orthorhombic Ti₃Pt₂NiSi₃(100) surface in #44, thickness t = 8.1 Å / HSE06 / surface electron affinity 3.99 eV
tetragonal DyPS₄(112) surface in #142, S termination above half a plane of S and S, from the bulk band edges / HSE06 (remark: 4f levels left out) / surface electron affinity 4.06 eV
trigonal InGeSe₃(10-12) surface in #162, Se termination above Se, InGe, Se and Se, from the bulk band edges / r²SCAN+rVV10 / surface electron affinity 4.95 eV
double perovskite NaPr₂IrO₆(001) surface, 1.5 O (out of 2 O) termination above NaIr, from the bulk band edges / HSE06 (remark: 4f levels left out) / surface electron affinity 4.19 eV
trigonal BaCu₂SnS₄(10-10) surface in #152, S termination above Sn, S and Cu, from the bulk band edges / HSE06 / surface electron affinity 3.44 eV [lab value: BaCu2SnS4 (P3121): surface electron affinity 3.28 eV (film, UPS and inverse photoemission)]
trigonal BaV₂F₆(11-20) surface in #162, thickness t = 5.5 Å / HISS (remark: not the ground state) / surface electron affinity 1.65 eV
tetragonal Ra₂MgF₆(100) surface in #139, thickness t = 6.1 Å / r²SCAN / surface electron affinity 1.46 eV
SrO₄Cl₂, 2D slab / HSE03 / electron affinity 1.21 eV
HfO2 in P42/nmc, (001) surface, ending in O over Hf, from the bulk band edges / HSE06 / surface electron affinity 2.66 eV [lab value: HfO2 (phase not stated): surface electron affinity 2.5 eV]
rhombohedral AlCrF₆(01-12) surface in #148, F termination above 2 F, from the bulk band edges / HSE06 / surface electron affinity 5.43 eV
BaLaNO in R3m, (11-20) surface, 7.5 Å film / PBEsol / surface electron affinity 1.15 eV
monoclinic Bi₆ZnO₈(SO₄)₂(20-1) surface in #5, Bi termination above Bi and O, from the bulk band edges / HSE06 / surface electron affinity 0.81 eV
monoclinic BaCaSiS₄(010) surface in #11, half a plane of S termination above BaCaSiS₂, from the bulk band edges / r²SCAN+rVV10 / surface electron affinity 3.26 eV
monoclinic K₂NdP₂S₇(10-3) surface in #14, half a plane of S termination above half a plane of K₄S₈, half a plane of S and P, from the bulk band edges / r²SCAN+rVV10 (remark: 4f levels left out) / surface electron affinity 3.14 eV
orthorhombic ZnAlCrS₄(101) surface in #74, half a plane of Al termination above Zn, from the bulk band edges / r²SCAN / surface electron affinity 3.52 eV
triclinic C₁₄H₁₆N₂O₈Zn(120) surface in #2, HO termination above H, from the bulk band edges / r²SCAN+rVV10 / surface electron affinity 3.97 eV
monoclinic CrO₂F₂(10-1) surface in #14, O termination above F, from the bulk band edges / HSE06 / surface electron affinity 5.88 eV
monoclinic Ga₃N₂P(100) surface in #5, thickness t = 15.2 Å / OFR2 / surface electron affinity 4.34 eV
BiSbTe3, sheet, +4% uniaxial strain along a shortest lattice vector, other dimensions held / PBEsol+D3(BJ) / electron affinity 4.71 eV
orthorhombic BaSm₂CoO₅(013) surface in #71, CoO termination above O, from the bulk band edges / r²SCAN+U (remark: 4f levels left out) / surface electron affinity 2.06 eV
Sb4Se3Te3 in Cm, sheet, 1 layer / LDA (remark: doubtful) / surface electron affinity 4.78 eV
La10S19 in P42/n, (001) surface, ending in 2 S over S, from the bulk band edges / HSE06 / surface electron affinity 4.55 eV
orthorhombic BaCrO₄(100) surface in #63, thickness t = 7.7 Å / v2-sregTM / surface electron affinity 4.23 eV
chalcopyrite AgAlTe₂(101) surface, Ag termination above Te, from the bulk band edges / HSE06 / surface electron affinity 3.42 eV